First-principles data

B2 LuMg (space group Pm-3m); GGA-PBEsol; orientation-averaged linear thermal expansion coefficient αL(300 K): 14.34 ppm/°C; thermodynamic Grüneisen parameter γth at 300 K: 1.245; heat capacity at 300 K under constant pressure: 49.76 J/(mol K); S at 298.15 K: 80.54 J/(mol K)
BaSr2S3 (space group P63/mmc); PET-MAD, harmonic, at constant volume, on a structure that the potential relaxed and DFT didn't; constant-volume heat capacity CV at 298 K (MLIP, harmonic approximation): 142.2 J/(mol K)
LiAgTe (space group P4/nmm); r2SCAN+rVV10, quasi-harmonic to first order, at constant pressure, with the electrons' part, if any; r2SCAN isobaric heat capacity at 300 K: 76.8 J/(mol K)
Al2SbP (space group R-3m); PET-OMAD-S (machine-learned potential); S at 298.15 K: 130.64 J/(mol K)
Sr4TeSe3 (space group Pm-3m); GGA-PBEsol; mean clamped-ion dielectric constant: 5.644; orientation-averaged linear thermal expansion coefficient αL(300 K): 15.34 ppm/°C; thermodynamic Grüneisen parameter γth at 300 K: 1.516; heat capacity at 300 K under constant pressure: 198.64 J/(mol K); S at 298.15 K: 339.84 J/(mol K); n_avg (long-wavelength limit, mean over directions): 2.376
KNa5B6O12 (space group C2), element: Na; a learned potential, harmonic, at constant volume, on a structure that the potential relaxed and DFT didn't; constant-volume heat capacity CV at 298 K (MLIP, harmonic approximation): 386 J/(mol K)
antifluorite magnesium germanide (Mg2Ge) (space group Fm-3m); PET-OMAD-S (machine-learned potential); orientation-averaged linear thermal expansion coefficient αL(300 K): 20.49 ppm/°C; thermodynamic Grüneisen parameter γth at 300 K: 1.669; heat capacity at 300 K under constant pressure: 71.79 J/(mol K); S at 298.15 K: 91.71 J/(mol K) [lab value: linear thermal expansion coefficient = 15 10⁻⁶/K (300 K), Grüneisen parameter = 1.46 (polycrystal, 295 K, macroscopic value from thermal expansion and calorimetry), heat capacity = 16.62 cal/(mol K) (298 K), standard entropy = 20.67 cal/(mol K) (298 K)]
SrMg5Sn3 (space group P4/mmm), element: Sr; PBEsol, harmonic; ω_upper/ω_lower for the first phonon band gap (PBEsol, 1 if none): 1; PBEsol zero-point energy: 25.7 meV/atom; phonon entropy at 298 K calculated with the PBEsol functional: 353.7 J/(mol K); average Sr vibrational frequency (PBEsol): 76 cm⁻¹; average force constant of the Sr atoms from DFT-PBEsol: 31 N/m; PBEsol rms displacement of Sr along one axis at 0 K: 0.0523 Å
cesium iodide (CsI) (space group Fm-3m); GGA-PBEsol; orientation-averaged linear thermal expansion coefficient αL(300 K): 40.53 ppm/°C; thermodynamic Grüneisen parameter γth at 300 K: 1.657; heat capacity at 300 K under constant pressure: 52.64 J/(mol K); S at 298.15 K: 126.20 J/(mol K) [lab value: CsI (Pm-3m): linear thermal expansion coefficient = 48.6 10⁻⁶/K (300 K), Grüneisen parameter = 2.01, heat capacity = 51.87 J/(mol K) (298 K), standard entropy = 126 J/(mol K) (298 K)]
zinc-blende beryllium sulfide (BeS) (space group F-43m); GGA-PBEsol; orientation-averaged linear thermal expansion coefficient αL(300 K): 5.758 ppm/°C; thermodynamic Grüneisen parameter γth at 300 K: 0.798; heat capacity at 300 K under constant pressure: 36.10 J/(mol K); S at 298.15 K: 30.18 J/(mol K) [lab value: heat capacity = 34 J/(mol K) (298 K), standard entropy = 34 J/(mol K) (cubic)]
nickel hydride (NiH) (space group Fm-3m); PET-OMat, quasi-harmonic to first order, at constant pressure (on a structure that the potential relaxed and DFT didn't); constant-pressure heat capacity at 300 K from a machine-learning potential: 39.4 J/(mol K)
TiNi2Sn (space group Fm-3m), at 8 GPa; PET-OMAD-S (machine-learned potential); minimum optical phonon frequency ω_min at the Γ point (imaginary modes negative): 138.9 cm⁻¹; orientation-averaged linear thermal expansion coefficient αL(300 K): 14.29 ppm/°C; thermodynamic Grüneisen parameter γth at 300 K: 2.840; heat capacity at 300 K under constant pressure: 97.36 J/(mol K); S at 298.15 K: 138.64 J/(mol K) [lab value: TiNi2Sn (cubic full Heusler, Fm-3m) at ambient pressure: linear thermal expansion coefficient = 13.3 10⁻⁶/K (295 K, dilatometry)]